formula	symmetry	method	result	measured
CaPt4Au8	I4/mmm	r2SCAN	G-modulus 31.9 GPa; Young's modulus (Y) 88.1 GPa; Poisson's ratio 0.38; D_calc 16.6 g/cm3; modulus of hydrostatic compression 125 GPa; elastic anisotropy index Aᵁ 2.8	-
Ag2HgSnSe4	Pmn2_1	MACE-MPA-0 (machine-learned potential)	mean atomic volume 29 Å3/atom	volume = 27.13 Å³/atom (diffraction)